Calculated properties

C7H11N3O (P21/m) by r2SCAN+rVV10 → convex hull distance ΔE_hull 182 meV/atom, cohesive energy of the solid 4.57 eV per atom, mass per unit volume 1.34 g/cm^3
Pb3P2O8 (C2/c, no. 15) by r2SCAN → 1D u_rms(Pb) at 298 K 0.120 angstrom, 1D u_rms(P) at 298 K 0.102 angstrom, 1D u_rms(O) at 298 K 0.135 angstrom
hexagonal YH3 (P6_3cm, no. 185) by HSE06 → theoretical Eg 0.44 eV [measured: YH3 (P63cm): optical gap = 2.66 eV (at room temperature, by optical transmission, on an epitaxial film)]
ZnRb2SbH (P2_1/m, no. 11) by r2SCAN+rVV10 → hole eff. mass (b direction) 0.41 m₀, c-axis hole mass mh,c 3.7 m₀, mh* normal to the bc plane 26 m₀
film of LiZnN(110) (F-43m) on Ca3PN(110) (Pm-3m) by r2SCAN+rVV10 → separation work 1.48 J m-2, minimum interfacial distance 1.86 angstrom, dipole-induced potential shift at the interface 2.64 eV
Y2CSe (R3m, no. 160) by r2SCAN → convex hull distance ΔE_hull 72 meV/atom, cohesive energy of the solid 5.93 eV per atom, mass per unit volume 5.50 g/cm^3
Ti8CN2 (C2/m, no. 12) by r2SCAN → formation energy from the elements -0.92 eV per atom
Pa3BiRb4O12 (Im-3m, no. 229) by r2SCAN → asymmetry parameter of the electric field gradient at Pa 0.00
Y2Hf2O5S2 (I4/mmm), electrons by r2SCAN + spin-orbit coupling → (S²σ/τ)_max at T = 300 K 5.0 ×10¹⁰ W/(m K² s), (S²σ/τ)_max at T = 600 K 15 ×10¹⁰ W/(m K² s), (S²σ/τ)_max at T = 900 K 27 ×10¹⁰ W/(m K² s)
BaRuGe3 (I4mm) by r2SCAN → imaginary dielectric function ε2 (interband only) at 3 eV 12, imaginary dielectric function ε2 (interband only) at 5 eV 8.4
ordered Mg0.75Hg0.25O (Cmmm, no. 65) by r2SCAN → volume 10.7 Å3/atom
AlZnCuMg3Y3 (P-6, no. 174) by r2SCAN → PDOS(EF) of yttrium 4d orbitals per eV per atom of Y 1.12, PDOS(EF) of copper 3d orbitals per eV per atom of Cu 0.042, PDOS(EF) of zinc 3d orbitals per eV per atom of Zn 0.012, PDOS(EF) of aluminum 3p orbitals per eV per atom of Al 0.48
InAlAs (37.5% In)–InGaAs (68.75% In) heterointerface grown on InP(001) by HSE06 + spin-orbit coupling → conduction band lineup (In0.6875Ga0.3125As measured from In0.375Al0.625As) -0.800 eV, valence band lineup (In0.375Al0.625As measured from In0.6875Ga0.3125As) -0.333 eV, theoretical band gap Eg of In0.375Al0.625As 1.611 eV, theoretical band gap Eg of In0.6875Ga0.3125As 0.477 eV
Y2Co2SiC (Immm) by r2SCAN → average Y Bader charge 1.72 e, average Co Bader charge -0.70 e, average Si Bader charge -0.42 e, average C Bader charge -1.63 e
YbNaF3 (Pm-3m, no. 221) by SevenNet-l3i5 (machine-learned potential) → volume 16.7 Å3/atom
P4/nmm TaMoN(001) on Pbam Ti9Se2(010) by r2SCAN+rVV10 → separation work 2.14 J m-2, minimum interfacial distance 2.13 angstrom, work function difference (TaMoN minus Ti9Se2) -1.35 eV
Zn5Au5Ba2 (Pmmm, no. 47) by r2SCAN → volume 21.1 Å3/atom
NiLi2O2 (Immm, no. 71), T/K = 300 by r2SCAN+U → frequency ω at which the normalized cumulative κL of 100 nm grains reaches 50% 162 1/cm, frequency ω at which the normalized cumulative κL of 100 nm grains reaches 90% 295 1/cm
Os2LaSi2 (I4/mmm, no. 139) by r2SCAN → PDOS(EF) of lanthanum 5d orbitals per eV per atom of La 0.46, PDOS(EF) of lanthanum 4f orbitals per eV per atom of La 0.067, PDOS(EF) of osmium 5d orbitals per eV per atom of Os 0.49, PDOS(EF) of silicon 3p orbitals per eV per atom of Si 0.17
xenotime-type ScAsO4, H_i by r2SCAN with HSE06 band edges (remark: further charges may be stable) → zero-phonon line for hole capture in charge state -1 4.32 eV, structural relaxation energy after a defect of charge -1 captures a hole 2.83 eV, average phonon energy for hole capture in charge state -1 51 meV, lower bound on the HR factor for hole capture at charge -1 55.0, classical hole capture barrier (q = -1) 0.20 eV, emission peak energy for radiative hole capture in charge state -1 1.49 eV
NiCa2O4 (I4/mmm, no. 139) by r2SCAN → average local spin moment of nickel inside atom-centered spheres 0.31 Bohr magnetons
Au10AgSr (Pmmm, no. 47) by r2SCAN → DOS(EF) (with SOC) 0.26 per eV per atom
BaC2 (C2/c, no. 15) by HSE06 → theoretical Eg 3.25 eV
Ta2WMo (P4/mmm), (110) surface, 9.1 Å film by r2SCAN → average nearest-neighbour interatomic distance 2.741 angstrom, slab thickness between the outermost nuclei 6.815 angstrom, shortest interatomic distance 2.730 angstrom
La4Al2O9 (P21/c), Mg on Al's site, site 4e at 0.15 0.19 0.62 by r2SCAN with HSE06 band edges (remark: further charges may be stable) → charge-state transition level (1-/0) referenced to the VBM 1.20 eV, charge-state transition level (1-/0) under the CBM 4.51 eV
Sn4AgAu3 (R3, no. 146) by PBEsol → volume 21.4 Å3/atom
CaGeO3 (R-3, no. 148) by r2SCAN + spin-orbit coupling → energy separation of the spin-split valence bands 0.00 meV, valence-band spin-splitting strength αv 0.00 eV Å, CB spin splitting 0.00 meV, conduction-band spin-splitting coefficient α 0.00 eV Å
Ca2Ni4RuGe3 (P-4m2) by r2SCAN → PDOS(EF) of calcium 3d orbitals per eV per atom of Ca 0.29, PDOS(EF) of nickel 3d orbitals per eV per atom of Ni 0.61, PDOS(EF) of ruthenium 4d orbitals per eV per atom of Ru 0.89, PDOS(EF) of germanium 4s orbitals per eV per atom of Ge 0.034, PDOS(EF) of germanium 4p orbitals per eV per atom of Ge 0.45
Sn2Ag3Si3P6 (I-43m, no. 217), T/K = 600 by r2SCAN → median heat-carrier MFP 7.2 nm, median group velocity vg of the heat carriers 1.8 km/s, τ_median of heat-conducting phonons 3.6 ps
omega-Al7Cu2Fe(001) surface, terminated by 4 Al, with Al beneath by r2SCAN → work function φ 4.03 eV
Sn2Co2Ge (P-3m1, no. 164) by TPSS → DOS within ~0.2 eV of EF 0.588 states/eV per atom
Pd6Pt2Sb (Immm) by r2SCAN → Pd–Pd nearest-neighbor distance 2.70 angstrom, closest Pt–Sb contact distance 2.70 angstrom